Compound; Space group; System; lab value; Functional; Remark; Result
nickel titanium austenite; -; -; -; r2SCAN; -; "L* (CIELAB colour) 68; a* (CIELAB colour) -6; b* (CIELAB color) -15; CIE 1976 a,b chroma 16"
Ba4BiO6; R-3c; (11-20) slab, outermost layer Ba2O2, subsurface Ba; -; r2SCAN; -; mean in-plane tensile surface stress 0.1 N/m
BaAu3Sn; I4mm; -; -; r2SCAN; -; "Im ε_inter at ħω = 0.5 eV 31; Im ε_inter at ħω = 0.75 eV 50; Im ε_inter at ħω = 1 eV 39; Im ε_inter at ħω = 1.25 eV 31; Im ε_inter at ħω = 1.5 eV 30; Im ε_inter at ħω = 2 eV 15"
TaIrNi2; P4/mmm; -; -; PBEsol; -; bulk modulus K 277 GPa
C2H9N4O4P; Cc; -; -; r²SCAN+rVV10; -; "Pugh's ductility index (B/G) 2.26; longitudinal wave speed cL 4.08 km/s; transverse sound velocity 2.15 km/s; mean sound speed 2.41 km/s; θD 348 K; theoretical minimum κL 1.1 W/m·K"
ScSb2; Pnma; -; -; r2SCAN; -; bulk modulus K 69 GPa
ZrPtGa5; P4/mmm; -; -; r2SCAN; -; "450 nm reflectance 56 %; 550 nm reflectance 56 %; 633 nm reflectance 61 %; 650 nm reflectance 61 %"
Cu2CoF9; C2/m; -; -; r²SCAN+U shifted to the HSE06 gap; -; "refractive index at 20° from [001] at a wavelength of 589 nm 2.11; refractive index along the b axis at 589 nm 2.13; index of refraction at 589 nm along a principal axis tilted 20° from a 2.14"
Sr2ZrAlO6; Fm-3m; -; -; PBEsol; -; cell volume per atom 12.4 A^3/atom
Mg3Ir3CuGa2; P-62m; -; -; r2SCAN; -; "electron occupation of the 4p subshell per gallium atom 2.6; occupied Ga 4p band centre relative to EF -4.18 eV"
Ta6MnAl6; R-3m; -; -; r2SCAN; -; "Al quadrupolar coupling constant CQ (absolute value) 3.78 MHz; highest Al NQR frequency 1.05 MHz"
C15H20N2O2; C2; -; -; r²SCAN+rVV10 shifted to the HSE06 gap; -; "direct optical absorption onset E_onset at 1 μm⁻¹ 4.15 eV; theoretical absorption onset relative to the band gap 0.02 eV; direct optical absorption onset E_onset at 10 μm⁻¹ 4.35 eV; α_dir(589 nm) 0.00 per μm; ideal solar cell efficiency η (thickness L = 0.5 μm, direct absorption) 0.0 %"
Sc2Co3Ru; P63/mmc; -; -; r2SCAN; -; magnetic moment 0.70 Bohr magnetons per atom
MgGeAs2 (110) (I-42d) covered by Al (100) (Fm-3m); -; -; -; r²SCAN+rVV10; -; "shortest nearest-neighbour distance across the interface 2.44 Å; dipole potential step across the interface -0.18 eV"
TiBO3 (titanium(III) borate); C2/c; -; TiBO3 (R-3c): volume = 9.42 Å³/atom (diffraction); r²SCAN+U; -; cell volume per atom 9.5 A^3/atom
LaRuGeO; P4/nmm; -; -; r²SCAN+rVV10; -; "absorption cross section per particle volume (C_abs/V) for a small sphere immersed in water, 400 to 700 nm 13 μm²/μm³; absorption cross section per particle volume (C_abs/V) for a small sphere immersed in water, 700 to 1350 nm 10 μm²/μm³"
ordered MgTe0.25Se0.5S0.25; P-4m2; (114) slab, outermost layer Mg2Se, subsurface TeS; -; r²SCAN+rVV10; -; specific surface energy 0.59 J/m2
amorphous In61Ga24Sn15 oxide; -; -; -; r²SCAN with HSE06's shift; a learned potential made the glass; index of refraction at 633 nm 2.058
ZnIn2TeS3; P1; mobile holes (h⁺); -; r²SCAN+SOC; -; maximum PF/τ at 300 K with a Seebeck coefficient of at least 100 μV/K in magnitude 7.9 ×10¹⁰ W/(m K² s)
half-Heusler ZrPdGe; -; -; -; the RPA on a second structure type (on r²SCAN's orbitals); -; "RPA total energy of the ZrBeSi-type polymorph relative to this structure 30 meV/atom; magnitude of the RPA energy difference from the ZrBeSi-type phase 30 meV/atom"
NaCl-type calcium monotelluride; -; -; -; r²SCAN+rVV10; -; "r2SCAN phonon thermal conductivity in the a direction at 300 K from Boltzmann transport theory 11.61 W/m·K; κ_lat,b (300 K, BTE, r2SCAN) 11.61 W/m·K; c-axis lattice thermal conductivity at 300 K from the Boltzmann transport equation with r2SCAN 11.61 W/m·K; Λ at κ_cum/κL = 0.5 (r2SCAN phonon BTE, 300 K) 49.5 nm; isotopically pure average lattice thermal conductivity at 300 K (r2SCAN, BTE) 12.12 W/m·K; four-phonon scattering fraction for heat-carrying modes at 300 K from the Boltzmann transport equation with r2SCAN 12.8 %"
C40H24F4N2O8Ru2; P-1; -; -; r²SCAN+rVV10; -; "electron occupation of the 2p subshell per carbon atom 2.4; occupied C 2p band centre relative to EF -6.42 eV; electron occupation of the 2p subshell per oxygen atom 4.6; occupied O 2p band centre relative to EF -6.03 eV; electron occupation of the 2p subshell per fluorine atom 5.0; occupied F 2p band centre relative to EF -7.77 eV"
CaSmAlSiO6; R3; (01-15) slab, another termination; -; r2SCAN; -; specific surface energy 1.45 J/m2
KPbF3; P213; -; -; r2SCAN; -; cell volume per atom 20.7 A^3/atom